Computed values

r2SCAN run on Zn5Bi (#191) finished: interband ε2 at 0.5 eV = 153, interband ε2 at 0.75 eV = 83, interband ε2 at 1 eV = 65, interband ε2 at 1.25 eV = 41, interband ε2 at 1.5 eV = 37, interband ε2 at 2 eV = 33
r2SCAN+rVV10 run on tetragonal CsPb2Br5 (I4/mcm) finished: cohesive energy = 3.14 eV/atom
r2SCAN+rVV10 with HSE06 band edges run on Ag3TaS4 (#215), Ni substitutional on Ta (NiTa) (remark: further charges may be stable) finished: E(2−/3−) - E_VBM = 2.75 eV, E_CBM - E(2−/3−) = 0.03 eV
BEEF-vdW run on TmPt2 (#227) finished: ΔHf = -1.1 eV/atom
PBEsol run on Zr3Ti3Ge2Sb (#189) finished: bulk modulus K = 136 GPa
r2SCAN+rVV10 with HSE06 band edges run on AgCu2TaSe4 (P-42m), Sr on Ag's site finished: emission linewidth at room temperature for hole capture by the 0 charge state = 0.19 eV
vdW-DF-cx run on CsSmCdSe3 (#63) finished: unit-cell edge length a = 4.284 angstrom, lattice constant b = 15.760 angstrom, cell length c = 11.138 angstrom [expt.: a = 4.3, b = 15.779, c = 11.201 Å (153 K, diffraction, on the paper's own axes)]
r2SCAN run on Y2NiGe6 (Cmmm) finished: Y 4d orbital occupancy per atom = 2.2, occupied Y 4d band center relative to the Fermi level = -2.68 eV, Ni 3d orbital occupancy per atom = 8.8, occupied Ni 3d band center relative to the Fermi level = -2.66 eV, Ge 4s orbital occupancy per atom = 1.4, occupied Ge 4s band center relative to the Fermi level = -8.60 eV